Crystal; Space group; measured; Functional; Bulk elastic modulus [GPa]
Zr₅AlSn₂; I4/mcm; -; PBEsol; 115
Nb3Co2Si; Fd-3m; -; r2SCAN; 202
ZnSnN₂; Pmc2₁; -; r2SCAN+rVV10; 157
SrAu2Ge2; P4/nmm; -; r2SCAN; 81
Ba₂ZnS₃; Pnma; -; r2SCAN; 45
Rb₂NaIrBr₆; P3̄m1; -; PET-OMAD-S+D3(BJ) (machine-learned potential); 13
Co₂VSi₂; I4/mmm; -; LDA; 214
BaAg₄F₁₂; Im3̄m; -; r2SCAN; 79
YTaCo; P4/nmm; -; r2SCAN; 115
RbC₃O₃N₇; Pca2₁; -; r2SCAN; 16
Ba₂CuGe; R3m; -; r2SCAN+rVV10; 16
Ti2WAu; P4/mmm; -; r2SCAN; 177
Zr₅Te₄; I4/m; -; r2SCAN+rVV10; 76
HgSeS₃; P3₁; -; r2SCAN; 16
CeCo₃B₂; P6/mmm; -; r2SCAN; 203
Y₆Ir₅Cu; Immm; -; r2SCAN; 127
Rh2O3(II)-type Fe₂O₃; -; Fe2O3 (R-3c): bulk modulus = 231 GPa (powder, X-ray diffraction under hydrostatic compression below 30 kbar); r2SCAN+U; 215
LaAg2Al2; I4/mmm; -; SevenNet-l3i5 (machine-learned potential); 71